Calculated properties

P-type conduction in monoclinic Cd2HgTe3 (space group Cc, monoclinic) was studied in HSE06+SOC, where its S (600 K, doping 1e+18 cm⁻³) equals 543 uV/K, its S (600 K, doping 1e+19 cm⁻³) equals 347 uV/K, its S (600 K, doping 1e+20 cm⁻³) equals 166 uV/K and its S (600 K, doping 1e+21 cm⁻³) equals 53 uV/K.

Within r²SCAN, NaCu4As2 (space group R-3m) is found to have a shear modulus μ of 21.8 GPa, an E-modulus of 58.7 GPa, a Poisson's ratio (μ) of 0.34, a ρ of 6.26 g/cm^3, a bulk modulus of 53.5 GPa and a universal anisotropy index A^U of 4.3.

Within r2SCAN with HSE06 band edges, an O vacancy in tetragonal Ca4AsPO (space group I4mm, tetragonal) (optimal growth conditions for forming the defect) (remark: further charges may be stable) is found to have a formation energy with the Fermi level at midgap of 0.11 eV.

When Ca (Fm-3m) is measured, the bulk modulus is 17 GPa (fcc). Within PET-OMat, Reuss's bound at 300 K, on a structure that the potential relaxed and DFT didn't, fcc Ca (space group Fm-3m) is found to have a bulk modulus of 16 GPa.

Within r²SCAN, tetragonal SnAu (space group I4/mmm, tetragonal) is found to have an EFG Vzz (Sn) of 2.08 ×10²¹ V/m² and a quadrupole asymmetry parameter for tin of 0.79.

Within r2SCAN+U, NaFePO4 (space group Pnma) is found to have an average Na Bader charge of 0.89 e, an average Fe Bader charge of 1.53 e, an average P Bader charge of 3.87 e and an average O Bader charge of -1.57 e.

Within HSE06+SOC, electrons in LaP2 (space group Cc) is found to have a S (600 K, doping 1e+18 cm⁻³) of -516 uV/K, a S (600 K, doping 1e+19 cm⁻³) of -320 uV/K, a S (600 K, doping 1e+20 cm⁻³) of -147 uV/K and a S (600 K, doping 1e+21 cm⁻³) of -56 uV/K.

Within r2SCAN+rVV10 with HSE06 band edges, N incorporated on the Te sublattice in B8 MgTe (optimal growth conditions for forming the defect) (remark: further charges may be stable) is found to have an E_f(q = +1, EF = E_VBM) of 2.94 eV, an E_f(q = 0, EF = E_VBM) of 2.58 eV and an E_f(q = -1, EF = E_VBM) of 2.86 eV.

BiSiTe3 (space group R-3) was studied in HSE06+SOC, where its ratio of electrical conductivity to relaxation time at 300 K without doping equals 0.00035 ×10¹⁸ per Ω m s, its ratio of electrical conductivity to relaxation time at 600 K without doping equals 0.048 ×10¹⁸ per Ω m s and its ratio of electrical conductivity to relaxation time at 900 K without doping equals 0.34 ×10¹⁸ per Ω m s.

Within HSE, a Mg-on-Cu antisite in kesterite SnMgCu2Se4 (Wyckoff position 2c at (0, 0.5, 0.25)) is found to have a donor level (+1/0) above Ev of 0.96 eV and a donor level (+1/0) below Ec of 0.01 eV.

Within r²SCAN, hexagonal Mg6Ba2Ge3 (space group P-62m, hexagonal) is found to have a C11 of 80.7 GPa, a C12 of 24.7 GPa, a C13 of 17.7 GPa, a C33 of 92.5 GPa and a C44 of 32.0 GPa.

Within r2SCAN+U, rhombohedral Co3B7O13I (space group R3c, rhombohedral) is found to have a shear modulus μ of 99.3 GPa, an E-modulus of 245 GPa, a Poisson's ratio (μ) of 0.24, a ρ of 4.33 g/cm^3, a bulk modulus of 155 GPa and a universal anisotropy index A^U of 0.07.

The (010) surface of orthorhombic Ba3ScCO3F7 (space group Cmcm, orthorhombic) (top layer half a plane of F, then C, from the bulk band edges) was studied in r²SCAN, where its surface ionization energy equals 7.96 eV.

When Al2Ce (Fd-3m) is measured, the bulk modulus is 69 GPa. Within PBE+D3, C15 Al2Ce is found to have a bulk modulus of 78 GPa.

Within r²SCAN, monoclinic CuPd2Y3 (space group P21/m, monoclinic) is found to have a C44 of 29.9 GPa, a C55 of 23.3 GPa, a C66 of 35.0 GPa, a C15 of -0.8 GPa, a C25 of 1.0 GPa and a C35 of 1.5 GPa.

Within r2SCAN+rVV10 shifted to the HSE06 gap, triclinic C8H16Cl5NbO2 (space group P-1, triclinic) is found to have a direct-transition absorption onset at α = 1 × 10⁴ cm⁻¹ of 3.57 eV, a calculated absorption onset energy minus bandgap of 0.05 eV, a direct-transition absorption onset at α = 10 × 10⁴ cm⁻¹ of 4.07 eV, a direct contribution to the absorption coefficient at 589 nm of 0.00 per μm and a maximum theoretical PV efficiency for a 0.5-micrometer-thick absorber (direct absorption only) of 0.9 %.

Within r2SCAN+U, triclinic MnTl2F8 (space group P-1, triclinic) is found to have a formation enthalpy of -2.22 eV/atom.

Within r2SCAN+rVV10, orthorhombic ordered ZrI0.5Cl2.5 (space group Amm2, orthorhombic) is found to have an electron effective mass me* along the c direction of 1.2 m_e, an electron mass parallel to the b-axis of 3.1 m_e and an effective mass of electrons along the crystallographic a axis of 10 m_e.

Within GGA-PBEsol, orthorhombic ordered AlP0.4Sb0.6 (space group Imm2, orthorhombic) is found to have a lowest zone-center optical phonon frequency (negative if imaginary) of 56.91 cm⁻¹.

orthorhombic BiPd2Ba (space group Pmmn, orthorhombic) was studied in r2SCAN+rVV10, where its electronic DOS at the Fermi energy equals 0.45 per eV per atom.

In experiments on ZnDyCsTe3 (Cmcm), a = 4.384, b = 16.709, c = 11.619 Å (153 K, diffraction, on the paper's own axes). Within rev-vdW-DF2, orthorhombic ZnDyCsTe3 (space group Cmcm, orthorhombic) is found to have an a-axis length of 4.382 Å, a lattice constant b of 16.717 Å and a length of lattice vector c of 11.595 Å.

The (110) surface of tetragonal Sn4Rh (space group I41/acd, tetragonal) (film thickness 8.9 Å) was studied in r2SCAN+D3(BJ)-ATM, where its N(E) within ~0.2 eV of EF equals 0.358 states/eV per atom.

Sn-119 Moessbauer spectrometry of tetragonal Sn5IrLa (space group P4/mmm, tetragonal) was studied in r²SCAN, where its site-averaged isomer shift δIS (CaSnO3 or SnO2 reference) equals 2.27 mm/s.

tetragonal PtRh2Co (space group I-4m2, tetragonal) was studied in r2SCAN+SOC, where its magnetocrystalline anisotropy energy per unit volume equals 1.41 MJ/m³, its magnetocrystalline energy equals 0.48 meV per magnetic atom, its μ₀H_a equals 5.6 T, its magnetic hardness parameter equals 2.12, its theoretical maximum energy product equals 79 kJ/m³ and its magnetic polarization J (spin only) equals 0.63 T.